Simulation summary

According to r²SCAN+U, Ba2Ti6O13 (C2/m, monoclinic) has a vibrational entropy (50 K) of 25 J/(mol K), a vibrational entropy (100 K) of 94 J/(mol K), a vibrational entropy (200 K) of 258 J/(mol K), a vibrational entropy (298 K) of 403 J/(mol K), a vibrational entropy (600 K) of 720 J/(mol K) and a vibrational entropy (1000 K) of 976 J/(mol K).
According to r²SCAN+rVV10, HgSbP (P3m1, trigonal) has an energy above hull of 122 meV/atom, a cohesive energy of 2.24 eV/atom, a states at Fermi level of 0.26 per eV per atom, an unenhanced Sommerfeld coefficient of 1.83 mJ/(mol K²), a density of 8.17 g/cm³ and a formation energy with spin-orbit coupling of 0.126 eV/atom.
According to r²SCAN, YAlTeO6 (P-31c, trigonal) has a vibrational entropy (50 K) of 6.3 J/(mol K), a vibrational entropy (100 K) of 28.8 J/(mol K), a vibrational entropy (200 K) of 85.5 J/(mol K), a vibrational entropy (298 K) of 140.4 J/(mol K), a vibrational entropy (600 K) of 269.1 J/(mol K) and a vibrational entropy (1000 K) of 377.1 J/(mol K).
According to r²SCAN, ScRhPdCu (Pmmm) has an energy above hull of 10 meV/atom, a cohesive energy of 5.03 eV/atom, a states at Fermi level of 0.46 per eV per atom, an unenhanced Sommerfeld coefficient of 4.36 mJ/(mol K²) and a density of 9.02 g/cm³.
According to GGA-PBEsol, alpha-MgSO4 (at p = 5 GPa) has a lowest optical phonon at the zone centre (negative if imaginary) of 147.9 cm⁻¹, a mean linear thermal expansion coefficient at 300 K of 9.463 10⁻⁶/K, a mean Grüneisen parameter at 300 K of 1.014, a heat capacity at constant pressure at 300 K of 94.98 J/(mol K) and an entropy at 298.15 K of 84.66 J/(mol K). In the lab, MgSO4 (Cmcm) at ambient pressure shows a linear thermal expansion coefficient of 12.5 10⁻⁶/K (300 K, neutron powder diffraction). In the lab, MgSO4 (orthorhombic) at ambient pressure shows a standard entropy of 91.6 J/(mol K) (298 K). In the lab, MgSO4 (phase not stated) at ambient pressure shows a heat capacity of 96.5 J/(mol K) (298 K).
At the r²SCAN+rVV10 level, SnSO4 (Pnma, orthorhombic) shows an isochoric heat capacity (50 K) of 30.6 J/(mol K), an isochoric heat capacity (100 K) of 55.2 J/(mol K), an isochoric heat capacity (200 K) of 82.8 J/(mol K), an isochoric heat capacity (298 K) of 101.4 J/(mol K), an isochoric heat capacity (600 K) of 130.2 J/(mol K) and an isochoric heat capacity (1000 K) of 141.6 J/(mol K).
At the r²SCAN level, BaCa2Au6 (Immm, orthorhombic) shows an energy above hull of 73 meV/atom, a cohesive energy of 3.68 eV/atom, a states at Fermi level of 0.25 per eV per atom, an unenhanced Sommerfeld coefficient of 5.31 mJ/(mol K²), a density of 10.42 g/cm³ and a formation energy with spin-orbit coupling of -0.694 eV/atom.
At the r²SCAN level, YMnGa (Pnma, orthorhombic) shows an energy above hull of 8 meV/atom, a cohesive energy of 3.91 eV/atom, a states at Fermi level of 0.31 per eV per atom, an unenhanced Sommerfeld coefficient of 2.19 mJ/(mol K²) and a density of 5.76 g/cm³.
At the r²SCAN level, La2MgRh3Si4 (P-4m2) shows an energy above hull of 85 meV/atom, a cohesive energy of 5.35 eV/atom, a states at Fermi level of 0.58 per eV per atom, an unenhanced Sommerfeld coefficient of 13.8 mJ/(mol K²) and a density of 6.52 g/cm³.
At the PET-MAD, harmonic, at constant volume, on a structure that the potential relaxed and DFT didn't level, CsLiMgH4 (R3m, rhombohedral) shows a harmonic heat capacity at 298 K by a learned potential of 99.4 J/(mol K).
According to r²SCAN, La5InS8 (I-4, tetragonal) has an isochoric heat capacity (50 K) of 115 J/(mol K), an isochoric heat capacity (100 K) of 230 J/(mol K), an isochoric heat capacity (200 K) of 309 J/(mol K), an isochoric heat capacity (298 K) of 330 J/(mol K), an isochoric heat capacity (600 K) of 344 J/(mol K) and an isochoric heat capacity (1000 K) of 347 J/(mol K).
At the r²SCAN level, glassy Mo–Ti–W–B (54 at.% Mo, 10 at.% Ti, 6 at.% W and 30 at.% B) (remark: a learned potential made the glass) shows a states at Fermi level of 0.55 per eV per atom and a bare Sommerfeld coefficient of 1.6 ×10⁻⁴ k_B/K per atom.